Computed values

* orthorhombic ScVIr2Sb2 in #31: DFT-r2SCAN atomic volume 19.6 Å³/atom
* cubic MgPdCu4 in #216: DFT-r2SCAN colour parameter L* 84, CIE a* -1, CIELAB b* 3, chroma (C*ab) 3
* 10H-SiC in #156, [0001] axis strained uniaxially by +0.5%: SevenNet-l3i5 (machine-learned potential) atomic volume 10.5 Å³/atom [expt.: unstrained SiC (P3m1): volume = 10.34 Å³/atom (diffraction)]
* TeI3Br in Pmn21: r²SCAN+rVV10 Bader volume averaged over Te sites 27.6 Å3, Bader volume averaged over I sites 43.3 Å3, Bader volume averaged over Br sites 40.8 Å3
* monoclinic PbLa2Br8 in #12: r²SCAN+rVV10 shifted to the HSE06 gap n (λ = 589 nm, E at 41° to c) 2.05, refractive index at 589 nm for light polarized along b 2.20, principal refractive index at 589 nm (41° from a) 2.21
* NiCu4 in I4/mmm: DFT-r2SCAN bulk modulus 175 GPa
* rhombohedral Ba2Pt6SiB in #166: DFT-r2SCAN 5d-projected local density of states at the Fermi level per eV per barium atom 0.22, 5d-projected local density of states at the Fermi level per eV per platinum atom 0.26, 3p-projected local density of states at the Fermi level per eV per silicon atom 0.18, 2p-projected local density of states at the Fermi level per eV per boron atom 0.38
* monoclinic RhNbO4 in #13: DFT-r2SCAN bulk modulus B0 227 GPa